Simulation summary

Experiment gives CuH (P63mc) a density of 6.38 g/cm³ (wurtzite (B4)). We ran r2SCAN on wurtzite copper hydride and found that its D_calc is 6.81 g/cc, its energy above the lowest-energy combination of other phases is 116 meV/atom and its crystal binding energy relative to isolated atoms is 3.00 eV per atom. We ran LDA on B1 niobium carbide (-0.75% uniaxial strain along [001]) and found that its D(E) averaged from about 0.2 eV below to about 0.2 eV above E_F is 0.356 states/eV per atom, its mean Fermi speed is 8.269 10⁵ m/s, its free-carrier plasma energy averaged over all directions is 7.660 eV, its ħω_p,ab is 7.636 eV, its Drude plasma frequency for light polarized along c is 7.708 eV and its ⟨ρλ⟩ (orientational average) is 6.996 10⁻¹⁶ Ω m². We ran r2SCAN on ordered Mg₀.₇₅Zn₀.₂₅Ag (I4/mmm, No. 139) and found that its formation enthalpy is -0.17 eV per atom. We ran r2SCAN+rVV10 on Ba₂AgF₇ (C2/m, No. 12) and found that its D_calc is 5.24 g/cc and its crystal binding energy relative to isolated atoms is 4.42 eV per atom. As measured, CdTe (P63mc) has a band gap of 1.47 eV (film, UV-Vis absorption). We ran WC on wurtzite CdTe (P63mc) (+1.6% biaxial strain in the (0001) plane, other dimensions held) and found that its calculated lowest direct bandgap is 0.644 eV. Measurements on YPtSb (F-43m) find a volume of 23.05 Å³/atom (diffraction). We ran PBEsol on YPtSb (F-43m) (compare: elements) and found that its volume calculated with the PBEsol functional is 23.20 A^3/atom and its energy of formation ΔE_f (GGA-PBEsol) is -1.234 eV per atom. We ran PBE on NaY₂F₇ (Cmc2₁, No. 36) and found that its average volume per atom is 14.6 A^3/atom. When Pb_Al in MgCu2-type CaAl₂ (1 in 32) is calculated with r2SCAN+rVV10, the ΔE_sub is 0.22 eV.